First-principles data

[r2SCAN+rVV10] C₁₀H₁₁NO₃S (space group P1̄, no. 2): single-crystal elastic constant C11 = 18.1 GPa, single-crystal elastic constant C12 = 7.1 GPa, single-crystal elastic constant C13 = 8.5 GPa, single-crystal elastic constant C22 = 33.5 GPa, single-crystal elastic constant C23 = 8.0 GPa, single-crystal elastic constant C33 = 31.3 GPa
[r2SCAN+U] BiCr₂GeO₈ (space group Cmmm, no. 65): μ_0M_s = 0.46 T, spin polarization at EF = 100 %
[WC] Ba₂MnZn₂As₂O₂ (space group I4/mmm, no. 139), spins alternating (001) planes (remark: doubtful: it includes the strain energy of another functional's geometry): energy difference ΔE with respect to the ferromagnetically initialised state = -5.36 meV per Mn atom
[r²SCAN] Ca₂Pd₅Zn₅ (space group Pmmm, no. 47): bulk elastic modulus = 102 GPa
[r2SCAN+rVV10] K₂ReS₄ (space group P2₁/m, no. 11): Re-site μ_spin magnitude (incl. SOC) = 0.44 Bohr magnetons, total spin magnetic moment with spin-orbit coupling = 0.97 μB per formula unit
[r2SCAN with spin–orbit coupling] alpha-tin(II) pyrophosphate (space group P2₁/c, no. 14), negative charge carriers (e⁻): thermoelectric power (TEP) at 300 K with doping of 1e+18 per cubic centimetre = -536 uV/K, thermoelectric power (TEP) at 300 K with doping of 1e+19 per cubic centimetre = -340 uV/K, thermoelectric power (TEP) at 300 K with doping of 1e+20 per cubic centimetre = -159 uV/K, thermoelectric power (TEP) at 300 K with doping of 1e+21 per cubic centimetre = -51 uV/K
[PET-OMAD-S (machine-learned potential)] rhombohedral LAO, -1.6% uniaxial strain along [0001]: average lattice thermal conductivity at 300 K = 7.735 W m-1 K-1, lattice contribution to the thermal conductivity normal to the c axis at 300 K = 6.938 W m-1 K-1, c-axis κ_lat at 300 K = 9.329 W m-1 K-1, mean phonon thermal conductivity κph at 300 K, excluding phonon-isotope scattering = 7.740 W m-1 K-1 [experiment: unstrained LaAlO3 (R-3c): thermal conductivity = 9 W/(m K) (295 K)]
[r²SCAN] LaRhPt (space group P-6m2): interband imaginary permittivity ε″ at 3 eV = 20, interband imaginary permittivity ε″ at 5 eV = 7.7